First-principles data

PBEsol, quasi-harmonic to first order, at constant pressure run on P2PdPtSr2 (Imm2) finished: isobaric heat capacity C_p at 300 K (PBEsol) = 145.8 J/(mol K)
DFT (LDA) run on aluminum (Al) finished: direction-averaged CLTE at 300 K = 19.80 ppm/K, Grüneisen γ(300 K) = 2.079, C_P(T = 300 K) = 23.85 J/(mol K), entropy (298.15 K) = 26.87 J/(mol K); vs experiment: linear thermal expansion coefficient 23.8 10⁻⁶/K (253 to 373 K), Grüneisen parameter 2.2, heat capacity 24.6 J/(mol K) (298 K), standard entropy 6.769 cal/(mol K) (298.1 K, low-temperature calorimetry)
DFT-PBEsol run on GaAlSb2 (R3m) finished: entropy (298.15 K) = 143.00 J/(mol K)
PET-MAD, anharmonic (SCPH), at 300 K, on a structure that the potential relaxed and DFT didn't run on CuNaSe (P4/nmm), temperature: 300 finished: volume at 300 K from SCPH with a machine-learned potential = 19.18 Å^3/atom, SCPH vibrational entropy S_vib at 300 K (MLIP) = 118.5 J/(mol K); vs experiment: volume 19.11 Å³/atom (diffraction)